Calculated properties

WC-type molybdenum monocarbide / PBEsol / resistivity at 300 K: 7.7 μΩ cm [lab value: MoC (hexagonal): resistivity 50 μΩ cm]
NaTl-type LiCd (Fd-3m) / PBEsol (remark: doubtful) / resistivity at 300 K: 7.8 μΩ cm
LaSe (lanthanum monoselenide) (No. 225), lattice fixed to that of LaS / r2SCAN / resistivity at 300 K: 15.8 μΩ cm [lab value: unstrained LaSe (NaCl type, Fm-3m): resistivity 50 μΩ cm]
rutile rhodium dioxide, P = 3 GPa / PBEsol / resistivity at 300 K: 9.9 μΩ cm [lab value: RhO2 (P42/mnm): resistivity 80 μΩ cm (film, 295 K)]
C15 ZrZn₂ (No. 227), -3% strain along the [001] axis, no transverse cell relaxation / PBEsol / resistivity at 300 K: 64.0 μΩ cm
HfZrCN (No. 156) / PBEsol / resistivity at 300 K: 26.5 μΩ cm
δ′-Ti2N (I41/amd) / r2SCAN / resistivity at 300 K: 38.1 μΩ cm
LaRuSiH (P4/nmm) / r2SCAN / resistivity at 300 K: 45.4 μΩ cm
SrNiAsH₂ (No. 187) / PBEsol / resistivity at 300 K: 20.1 μΩ cm
D022 TiAl3 (I4/mmm), -1% uniaxial strain along [110] / PBEsol / resistivity at 300 K: 9.5 μΩ cm [lab value: TiAl3 (I4/mmm): resistivity 20 μΩ cm (film, approximate value)]
A15 Mo₃Al, P = 3 GPa / PBEsol / resistivity at 300 K: 18.3 μΩ cm [lab value: Mo3Al (Pm-3n) at ambient pressure: resistivity 45.9 μΩ cm (293 K)]
WP (P-6m2) / PBEsol / resistivity at 300 K: 9.7 μΩ cm [lab value: WP (orthorhombic MnP-type (B31), Pnma): resistivity 40 μΩ cm (single crystal, 295 K, four-probe resistivity)]